compound; symmetry; system; functional; remark; result; measured
MnPdCuAu; I-4m2; -; DFT-r2SCAN; -; "magnitude of e²qQ/h at the Pd site 62.5 MHz; highest pure quadrupole resonance frequency of palladium 18.7 MHz; EFG tensor eigenvalue V_zz for Cu -1.81 ×10²¹ V/m²; copper electric field gradient (EFG) asymmetry parameter 0.00; magnitude of e²qQ/h at the Cu site 9.63 MHz; highest pure quadrupole resonance frequency of copper 4.81 MHz"; -
NaCl-type strontium monoselenide; -; -; r2SCANh; -; B_0 46 GPa; bulk modulus = 45 GPa (powder, high-pressure X-ray diffraction)
La4Pt; P2/m; -; GAM; -; formation energy -0.27 eV/atom; -
LaSeO3Cl; P2_1/m; -; SevenNet-l3i5+D3(BJ) (machine-learned potential); -; min. optical phonon freq. at Γ (imag. as negative) 34.34 cm^-1; -
CdMg6S7; R3m; -; HISS; -; electron effective mass 0.31 m_e; -
PdTeSe; P2_1/m; -; DFT-r2SCAN; -; resistivity–mean free path product along the worst axis 22.0 ×10⁻¹⁶ Ω m²; -
MnCu4Sn; R3m; -; DFT-r2SCAN; -; calculated VBM–CBM gap 0.00 eV; -
CdS(110) [F-43m]/InAs(110) [F-43m], fit 2; -; -; r2SCAN+rVV10 with dielectric-dependent hybrid r2SCAN band edges; this method missed its lab check; "E_v(CdS) - E_v(InAs) -1.69 eV; E_c(CdS) - E_c(InAs) 0.62 eV"; -
SbAsSe3; Pnma; -; HSE06 with spin-orbit coupling where it matters, at 300 K; -; valence-band DOS effective mass m_d* from HSE06 1.01 m_e; -
Y3CoCu; C2/m; -; DFT-r2SCAN; metallic, and in good metals electrons carry most of the heat; "Pugh's ductility index (B/G) 2.92; longitudinal wave speed c_L 3.62 km/s; shear wave velocity 1.76 km/s; mean acoustic wave velocity 1.97 km/s; θ_D 204 K; lower limit of lattice thermal conductivity 0.48 W m-1 K-1"; -
TiTaCo2Ir2Zn2; P-4m2; -; DFT-r2SCAN; -; "maximum spin moment within an atomic sphere 1.36 μ_B; stabilization energy of the best altermagnetic state over the best competing magnetic state -3.6 meV per magnetic atom"; -
VMoSi3Ge; Cm; -; DFT-HSE06; -; min. optical phonon freq. at Γ (imag. as negative) 189.8 cm^-1; -
La18.5Hf11.7Al7.5O62.3 glass; -; -; r2SCAN with HSE06's shift; a learned potential made the glass; "calculated optical gap E_opt from Tauc extrapolation 5.491 eV; optical constant n at 633 nm 2.004"; -
Hf5TaSi4; P4/m; -; DFT-r2SCAN; -; "small-sphere absorption in water over the 400–700 nm range 14 μm²/μm³; small-sphere absorption in water over the 700–1350 nm range 5.8 μm²/μm³"; -
TaWO4; Cm; 2D slab, 1 layer; rVV10; -; N(E) within ~0.2 eV of E_F 0.374 states/eV per atom; -
Rb2YAcO4; P2/m; -; DFT-r2SCAN; -; "⟨q_Bader⟩(Rb) 0.80 e; ⟨q_Bader⟩(Y) 2.18 e; ⟨q_Bader⟩(Ac) 2.16 e; ⟨q_Bader⟩(O) -1.49 e"; -
SrMnWO6; P312; -; r2SCAN+U; -; "theoretical density 5.84 g/cm³; signed distance to the hull of all other phases (positive above) 39 meV per atom"; -
La2AuAs2O; C2/m; hole carriers; HSE06 with spin–orbit coupling; -; "maximum S²σ/τ at 300 K 4.9 ×10¹⁰ W/(m K² s); maximum S²σ/τ at 600 K 13 ×10¹⁰ W/(m K² s); maximum S²σ/τ at 900 K 19 ×10¹⁰ W/(m K² s)"; -
MgZr2N; R3m; -; DFT-r2SCAN; -; D(E_F) 0.56 per eV per atom; -
LiNb6Cl19; Pmma; H at an interstitial site; r2SCAN+rVV10 with HSE06 band edges; -; "E(0/+) - E_VBM 0.85 eV; E_CBM - E(0/+) 0.83 eV; E(-/0) - E_VBM 1.53 eV; E_CBM - E(-/0) 0.15 eV"; -
Sc2TiN3; I4/mmm; -; r2SCAN+DMFT at 600 K; -; magnetic-ion character at the poorer band edge in DMFT, set to 0 if gapless or if a wide band determines the gap 0.00 %; -
Mg2SnSe4; Fd-3m; -; DFT-PBEsol; -; mean atomic volume 24.6 Å^3/atom; -
Ba2AgAu4Si3; P-4m2; -; DFT-r2SCAN; -; resistivity–mean free path product along the worst axis 35.3 ×10⁻¹⁶ Ω m²; -
CsGeTaS5; P-1; electrons in the conduction band; r2SCAN with spin–orbit coupling; The undoped crystal's own electrons and holes change the coefficient by 10 μV/K or more up to 10¹⁸ per cm³ at 900 K, and the second set's often at heavier doping and lower temperature too. Those values hang on the gap, and on giving electrons and holes the same relaxation time. r2SCAN usually makes a gap too narrow. HSE06 gives these bands a gap of 1.70 eV; "Seebeck coefficient α for a doping density of 1e+18/cm³ at 900 K -627 μV K⁻¹; Seebeck coefficient α for a doping density of 1e+19/cm³ at 900 K -442 μV K⁻¹; Seebeck coefficient α for a doping density of 1e+20/cm³ at 900 K -245 μV K⁻¹; Seebeck coefficient α for a doping density of 1e+21/cm³ at 900 K -54 μV K⁻¹"; -
α-aluminum(III) oxide; R-3c; -; DD-r2SCANH; -; DD-r2SCANH minimum direct gap minus fundamental gap 0.00 eV; -
Cu3Ge (tricopper germanide); P6_3/mmc; -; DFT-r2SCAN; -; B_0 145 GPa; -
CoSi2(111) [Fm-3m]/InGaO3(0001) [P6_3/mmc] interface; -; -; r2SCAN+rVV10; this method failed a lab check: work of separation; ideal work of separation 1.84 J/m²; -
InSbSe; Pnma; -; rev-vdW-DF2; -; "theoretical density 5.89 g/cm³; signed distance to the hull of all other phases (positive above) -10 meV per atom"; -
CuMg2GaSe4; I-42m; -; DFT-r2SCAN; -; "electron Fröhlich parameter α_e 0.370; electron polaron binding energy 13 meV; electron polaron effective mass 0.18 m_e; hole Fröhlich coupling constant 0.984; polaronic binding energy of a hole 36 meV; average LO phonon energy 36 meV"; -
Zr5Pd4Zn; P4/mmm; -; DFT-r2SCAN; -; "ε_1 at 633 nm -9.1; ε_2 at 633 nm 13"; -
MnTiVS4 (010) surface; Cm; 6.5 Å film; PBEsol+DMFT; -; "largest long-lived d-shell local moment in the paramagnetic state 3.491 μ_B; largest instantaneous d-shell magnetic moment 3.675 μ_B"; -
ordered W0.5Mo0.5O3; R3m; +2% uniaxial strain along [0001], other dimensions held; DFT-PBEsol; doubtful: two programs disagree under PBEsol; min. optical phonon freq. at Γ (imag. as negative) 50.96 cm^-1; -